First-principles data

formula & symmetry & system & method & remark & result & lab value \\
\hline
ZrSn$_2$PtSe$_8$ & P2/m, no. 10 & - & PBE+D3(BJ) & without LO-TO splitting & ω$_{max}$(Γ) 232 cm-1 & - \\
Hg$_2$MoO$_4$ & Cmcm, no. 63 & - & DFT-r2SCAN & - & volume per atom 19 Å^3/atom & - \\
LaHfAsTe$_2$ & Cmcm, no. 63 & - & a learned potential, on a structure that the potential relaxed and DFT didn't & - & MLIP-relaxed volume (no DFT relaxation) 28.04 Å^3/atom; energy of formation ΔE$_f$ from a machine-learned interatomic potential at the geometry optimized with that potential rather than DFT -1.303 eV atom⁻¹; ML-potential decomposition energy (negative if stable, structure relaxed by the potential and not by DFT) 149 meV atom⁻¹ & - \\
LiLaF$_4$ & I4$_1$/a, no. 88 & - & DFT-HSE06 & - & calculated band gap E$_g$ 9.9 eV & - \\
MgGeN$_2$ & R3m, no. 160 & - & DFT (LDA) & - & calculated direct band gap 0.285 eV & MgGeN2 (Pna21): band gap 4.28 eV (film, optical transmittance) \\
Mg$_3$P$_2$(111) & Pn$\bar{3}$m, no. 224 & slab thickness = 6.9 Å & DFT-PBEsol & - & E$_{surf}$ 0.5 J/m2 & - \\
RbLiSe & P4/nmm, no. 129 & at the lattice parameters of RbLiS & DFT-PBEsol & - & calculated direct band gap 2.914 eV & - \\
AgRh$_3$ & Pm$\bar{3}$m, no. 221 & - & DFT-PBE & - & bulk modulus K 197 GPa & - \\